Calculated properties

Ge4Te3S (space group R3m); DFT-r2SCAN; net magnetization: 0.00 μB/atom
CoPd3 (space group R-3m, #166), P = 5 GPa; DFT-PBEsol; net magnetization: 0.72 μB/atom; vs experiment: CoPd3 (alloy, Fm-3m) at ambient pressure: saturation moment per atom = 0.85 μB (magnetic induction)
NaInSb2 (space group P21, #4); r2SCAN+rVV10; net magnetization: 0.00 μB/atom
Lu2Ge2O7 (space group C2/m, #12); DFT-HSE06; net magnetization: 0.00 μB/atom
VCuO2 (space group P63/mmc, #194); TM; net magnetization: 0.11 μB/atom
Cd6InSb4I3 (space group Fm-3m, #225); r2SCAN+rVV10; net magnetization: 0.00 μB/atom
CaBe2As2 (space group P-3m1, #164); DFT-r2SCAN; net magnetization: 0.00 μB/atom
Li2BeCl4 (space group Fd-3m, #227); r2SCAN0; net magnetization: 0.00 μB/atom
Y2AlCrO6 (space group P21/c); r2SCAN+U; net magnetization: 0.00 μB/atom
Pd2Co3Pt2Ni (space group I-4m2, #119), using the Fe2Co3Pt2Ni cell parameters; DFT-HSE06; net magnetization: 1.12 μB/atom
ScCoNi3As4 (space group P21/c, #14); r2SCAN+rVV10; net magnetization: 0.00 μB/atom
PdRuMoO6 (space group Pc); DFT-r2SCAN; net magnetization: 0.02 μB/atom
Ba2NdRuO6 (space group Fm-3m, #225); DFT-PBEsol (remark: doubtful: the run may have ended in a false, metastable or unconverged electronic or spin state); net magnetization: 0.14 μB/atom
Ni3Fe(100) (space group P4/nmm, #129), 4.9-Å-thick slab; BLYP; net magnetization: 1.21 μB/atom
VPt3 (space group Pm-3m), +3% biaxial strain in the (001) plane; DFT-PBEsol; net magnetization: 0.32 μB/atom; vs experiment: unstrained VPt3 (Pm-3m): saturation moment per atom = 0.025 μB (4.2 K, high-field magnetization to 150 kOe)
Nb2S3 (space group P21/m, #11); DFT-r2SCAN; net magnetization: 0.03 μB/atom
La2SnO (space group P4/nmm, #129); DFT-r2SCAN; net magnetization: 0.00 μB/atom
CaCrCoC2 (space group I-4m2); r2SCAN+rVV10; net magnetization: 0.28 μB/atom
AcCrMoO6 (space group P312, #149); r2SCAN+U; net magnetization: 0.33 μB/atom
D022 NbAl3; DFT-r2SCAN; net magnetization: 0.00 μB/atom
La2ZnNiS6 (space group P1, #1); r2SCAN+rVV10; net magnetization: 0.02 μB/atom
CeSeF (space group P4/nmm, #129); DFT-r2SCAN; net magnetization: 0.00 μB/atom
Mn5B2P (space group I4/mcm, #140); DFT-r2SCAN; net magnetization: 1.31 μB/atom; vs experiment: saturation moment per atom = 0.6675 μB (polycrystal, 5 K, SQUID magnetometry)
BiMg2Te2 (space group P-3m1); r2SCAN+rVV10; net magnetization: 0.00 μB/atom
FeAg12In3 (space group P4/mmm, #123); mBEEF; net magnetization: 0.19 μB/atom
La3Co2Ge2 (space group Immm); DFT-r2SCAN; net magnetization: 0.31 μB/atom
Nd2RuAl3 (space group P63/mmc, #194); r2SCAN+rVV10 (remark: 4f moments left out); net magnetization: 0.00 μB/atom
Ni5Ge(100) (space group C2/m, #12), 7.4-Å-thick slab; DFT-PBEsol; net magnetization: 0.25 μB/atom
Sc3GaO6 (space group R-3, #148); DFT-HSE06; net magnetization: 0.00 μB/atom
CeAuAl4Ge2 (space group R-3m, #166); DFT-r2SCAN (remark: the magnetic order is undecided); net magnetization: 0.01 μB/atom
Ni7Zn3 (space group C2/m, #12), using the Ni7Cu3 cell parameters; DFT-PBEsol; net magnetization: 0.13 μB/atom
B33 HfNi (space group Cmcm); DFT-r2SCAN; net magnetization: 0.00 μB/atom